At the r2SCAN level, the Y-Rh-Pt-Zn compound YRhPtZn [F-43m] shows a formation energy of -0.78 eV per atom. According to r2SCAN, ScTi3Zn4 [P4/mmm] has a volume of 16.2 Å³ per atom. At the r2SCAN level, barium indium oxide (Ba2InO4) [I4/mmm] shows a colour CIELAB (L*) of 41, a colour CIELAB (a*) of 15, a colour CIELAB (b*) of 0.00 and a colour CIELAB (C*) of 15. According to r2SCAN, the Nd(CO3)2 (001) surface [C2/c] has a work function of 7.64 eV. At the r2SCAN+rVV10 level, NbAu2(10-11)/B(11-20) (remark: this method failed a lab check: work of separation) shows a work of separation of 2.90 J/m². At the r2SCAN+U level, lithium yttrium chromium oxide (LiY2CrO6) [P21/c] shows a magnetisation of 0.11 T. According to r2SCAN, a nearest-neighbor H_i–V_Hf pair in monoclinic HfO2 [P21/c] (remark: the host may rearrange around v_Hf–H_i(0); the host may rearrange around v_Hf(-1)) has a binding energy (positive if they attract) (v_Hf(-1) + H_i(+1) → v_Hf–H_i(0)) of 1.70 eV. At the HSE06 level, titanium rhenium sulfide (TiReS4) [P-3m1] (pressurized to 4 GPa) shows a computed band gap of 0.00 eV. According to r2SCAN with HSE06 band edges, the V_Cd defect in K3Cd2SbO6 [C2/m] has an emission width at 300 K (electron capture at charge -1) of 0.59 eV. According to HSE06, C22H24CuN4O4 [P-1] has an electronic permittivity of 2.69, a refractive index of 1.64, a birefringence of 0.226, a reflectance below the gap of 0.059 and an electronic polarisability of 42.8 Å³ per formula unit. Measurements on Ag2Se (P212121) find a Debye temperature of 141 K (298 K). According to PET-OMAD-S (machine-learned potential), beta-Ag2Se has a shear modulus (Hill average) of 16.16 GPa, a Young's modulus (Hill average) of 45.22 GPa, a Poisson's ratio (Hill average) of 0.399, a longitudinal speed of sound in a polycrystal of 3.344 km/s, a transverse speed of sound in a polycrystal of 1.370 km/s and an elastic Debye temperature of 173.2 K. According to r2SCAN+rVV10, Cs2PaI4Br2 [C2/m] has a volume of 43.2 Å³ per atom. According to HSEsol, α-NiS has a lowest optical phonon at the zone centre (negative if imaginary) of 120.0 cm⁻¹. According to r2SCAN, the Mn-Ru-Pt compound Mn6RuPt [P4/mmm] has a formation energy of -0.31 eV per atom. According to r2SCAN, Pr2O2S [P-3m1] has a vibrational free energy (50 K) of 47 meV/atom, a vibrational free energy (100 K) of 45 meV/atom, a vibrational free energy (200 K) of 32 meV/atom, a vibrational free energy (298 K) of 10 meV/atom, a vibrational free energy (600 K) of -96 meV/atom and a vibrational free energy (1000 K) of -296 meV/atom. At the DD-r2SCANH level, K2Na2ZrS3Se [Cm] shows a computed smallest direct gap of 5.552 eV. At the r2SCAN level, the Eu-Au-In compound EuAuIn4 [Cmcm] shows a permittivity at 633 nm (ε1) of -14 and a permittivity at 633 nm (ε2) of 26. According to r2SCAN, NASICON-type CaTi4(PO4)6 has a formation energy of -2.85 eV per atom. Experiment gives AgSbO3 (Fd-3m) a band gap of 2.3 eV (powder, spectroscopic ellipsometry). At the optB86b-vdW level, AgSbO3 [Fd-3m] shows a computed least direct gap of 0.19 eV. At the r2SCAN level, NdY3S6 [P21/m] (at 600 K) shows a lattice thermal conductivity (a) of 1.3 W/(m K), a lattice thermal conductivity (b) of 2.3 W/(m K) and a lattice thermal conductivity (c) of 1.7 W/(m K). According to r2SCAN and HSE06, strontium manganese phosphide (SrMn2P2) [I4/mmm] has a static dielectric constant of 20.9. According to r2SCAN, Tl2SnF6 [P-3m1] has an elastic constant (C11) of 51.3 GPa, an elastic constant (C12) of 29.9 GPa, an elastic constant (C13) of 23.6 GPa, an elastic constant (C33) of 43.5 GPa, an elastic constant (C44) of 12.9 GPa and an elastic constant (C14) of -2.2 GPa. At the r2SCAN level, the Ti-Rh-Al compound TiRh4Al3 [P4/mmm] shows a field gradient Vzz (Ti) of 0.43 ×10²¹ V/m², a field gradient's asymmetry (Ti) of 0.00, a quadrupole coupling size (Ti) of 2.58 MHz, a highest NQR line (Ti) of 0.553 MHz, a field gradient Vzz (Rh) of 3.06 ×10²¹ V/m² and a field gradient's asymmetry (Rh) of 0.33. At the r2SCAN+U level, KV2O4(SeO3) [Pnma] shows an energy above hull of 0.0 meV/atom and a density of 3.22 g/cm³. At the r2SCAN level, lanthanum ruthenium palladium carbide (La8RuPd2C) [P2/m] shows a volume of 32.0 Å³ per atom. According to PBEsol, lanthanum manganese zinc silicide (La2Mn3ZnSi4) [P-4m2] (treated as non-magnetic) has a density of states within about 0.2 eV of the Fermi level of 1.115 states/eV per atom and an energy relative to the ferromagnetic start of 235.6 meV per Mn atom. According to PET-OMat-S (machine-learned potential), Cd5S3Te2 [Imm2] (+1.5% biaxial strain parallel to (010)) has a volume of 30.4 Å³ per atom. At the r2SCAN with spin–orbit coupling level, conduction-band electrons in CdZnSeS [P3m1] shows a Seebeck coefficient at 300 K (doping 1e+18 per cm³) of -250 μV/K, a Seebeck coefficient at 300 K (doping 1e+19 per cm³) of -92 μV/K and a Seebeck coefficient at 300 K (doping 1e+20 per cm³) of -26 μV/K. At the r2SCAN+rVV10 level, Ti5Si3(0001)/CrSb(0001) shows a work of separation of 3.68 J/m², a shortest distance across of 2.45 Å and a contact potential of -0.69 eV. At the r2SCAN+rVV10 with HSE06 band edges level, an Ir(111) coating on LaScO3(100) shows an electron barrier of 3.16 eV. According to r2SCAN+rVV10, C15H8F5NO3 [P21] has an electrons per atom (filled shells, C 2p) of 2.5, a band centre from the valence band top (filled shells, C 2p) of -4.94 eV, an electrons per atom (filled shells, H 1s) of 0.7, a band centre from the valence band top (filled shells, H 1s) of -5.28 eV, an electrons per atom (filled shells, O 2p) of 4.4 and a band centre from the valence band top (filled shells, O 2p) of -4.08 eV. At the r2SCAN level, neodymium erbium sulfide (NdEr3S6) [P21/m] shows a mean on site force constant (Nd) of 119 N/m, a mean on site force constant (Er) of 140 N/m and a mean on site force constant (S) of 113 N/m.